LiYSe2 (space group P3m1) was studied in r2SCAN+rVV10, where its density ρ equals 4.55 g/cm3, its decomposition energy (negative if stable) equals 10 meV per atom and its cohesive energy equals 4.80 eV per atom. Within LDA (VWN), cubic Zr₃Sc intermetallic (space group Pm3̄m) is found to have a near-Fermi-level density of states (DOS, window half-width ≈ 0.2 eV) of 1.467 states/eV per atom and an average vF of 3.582 10⁵ m/s. Within DFT (r2SCAN), GdFeSi2 (space group Cmcm) is found to have a largest local moment of 7.09 μ_B, a μ0M of 0.00 T, a magnitude of the spin polarisation P at the Fermi energy of 0.0 % and a min(E_non-FM) − EFM of -9 meV per magnetic atom. Within DFT-PBE, Na2Au (space group I4/mmm) is found to have a calculated band-gap energy of 0.00 eV. Within DFT-PBEsol, orthorhombic Ag₃In intermetallic (space group Pmm2) is found to have a lowest zone-centre optic mode frequency (negative when imaginary) of 61.55 cm⁻¹. Within the learned potential PET-OMATPES (at r2SCAN+U's structures), monoclinic strontium cobalt oxide Sr₃CoO₄ (space group C2/c) is found to have a MLIP energy relative to the mixture or to the other trial of 7 meV per atom and a machine-learned force field (MLFF) pressure in the DFT-optimised unit cell of -1 GPa. NaAgBr2 (space group R-3m) was studied in hybrid DFT (HSE06), where its calculated band-gap energy equals 3.52 eV. trigonal C₃MoSi₂ (space group P3m1) was studied in PET-OMat-S (machine-learned potential), where its G_VRH equals 102.5 GPa, its Young's modulus E in the Hill approximation equals 263.6 GPa, its elastic stiffness c11 equals 363.5 GPa, its elastic stiffness c12 equals 121.6 GPa, its elastic stiffness c13 equals 110.1 GPa and its elastic stiffness c33 equals 434.3 GPa. the indium phosphide InP (+0.5% biaxial strain in the (001) plane) was studied in PBE+D3, where its strain energy equals 0.334 meV per atom and its mean biaxial stress (tension positive) equals 0.404 GPa. Within DFT (r2SCAN), orthorhombic rubidium gold phosphide RbAuP (space group Cmce) is found to have an average volume per atom of 28.7 Å³/atom. SrHfS3 (space group Pnma) was studied in r2SCAN+rVV10, where its ΔEf equals -2.12 eV per atom. monoclinic vanadium rhenium oxide VReO₆ (space group P2₁) was studied in r2SCAN+rVV10, where its incompressibility equals 50 GPa. Within DFT-PBE, orthorhombic V₃Ir₁₁ intermetallic (space group Cmmm) is found to have a magnetic moment per atom of 0.00 Bohr magnetons per atom. Within DFT (r2SCAN), orthorhombic copper aluminum fluoride CuAlF₅ (space group Pmma) is found to have a largest local moment of 0.75 μ_B, a μ0M of 0.00 T and a min(E_non-FM) − EFM of -47 meV per magnetic atom. Within r2SCAN+rVV10, hexagonal NaLiSn intermetallic (space group P6₃/mmc) is found to have a ΔEf of -0.26 eV per atom. As measured, BN (F-43m) at ambient pressure has a volume of 5.91 Å³/atom (diffraction). cubic BN (at 8 GPa) was studied in DFT (r2SCAN), where its average volume per atom equals 5.8 Å³/atom. Within DFT (r2SCAN), MgCu2-type Al₂Ca is found to have a flat-surface solar absorptance of 33 %, a plasmonic FOM (−Re ε/Im ε) at 250 nm of 1.39, a 250 nm reflectivity of 68 %, a visible light transmission (VLT) at 10 nm film thickness of 29 % and a difference in reflectivity between polarization directions at a wavelength of 250 nm of 0 points. TbBiNb2O8 (space group C2) was studied in DFT (r2SCAN), where its high-frequency dielectric constant equals 5.28, its frequency of the softest optical mode at the Brillouin-zone center equals 86 cm⁻¹, its highest zone-centre phonon wavenumber with the longitudinal-optical (LO) correction equals 821 cm⁻¹ and its mean polar phonon frequency equals 128 cm⁻¹. monoclinic manganese platinum fluoride MnPtF₆ (space group C2/m) was studied in DFT (r2SCAN), where its ΔEf equals -2.01 eV per atom. Within DFT-PBEsol, tetragonal strontium palladium germanide SrPd₂Ge₂ (space group I4/mmm) (on the lattice of CaPd2Ge2) is found to have a near-Fermi-level density of states (DOS, window half-width ≈ 0.2 eV) of 0.570 states/eV per atom. Within DFT (r2SCAN), orthorhombic manganese platinum oxide MnPtO₄ (space group Cmmm) is found to have a ΔEf of -1.29 eV per atom. Within DFT-PBE, tetragonal WNi₂Ir intermetallic (space group I4̄m2) is found to have a density ρ of 15.75 g/cm3, a cohesive energy of 6.52 eV per atom and a density of states at the Fermi energy of 0.67 per eV per atom. Within DFT-PBE, neutral V_O (site 2 of 6) in monoclinic ordered In₀.₅Ga₁.₅O₃ (space group Cm) (30-atom cell) is found to have an average outward breathing displacement of the defect's nearest neighbours of -0.057 Å and a maximum host-atom displacement of 0.243 Å. Within PBEsol with the coupling to phonons, hexagonal titanium phosphide TiP (space group P6₃/mmc) is found to have a Sommerfeld coefficient of 1.93 mJ/(mol K²).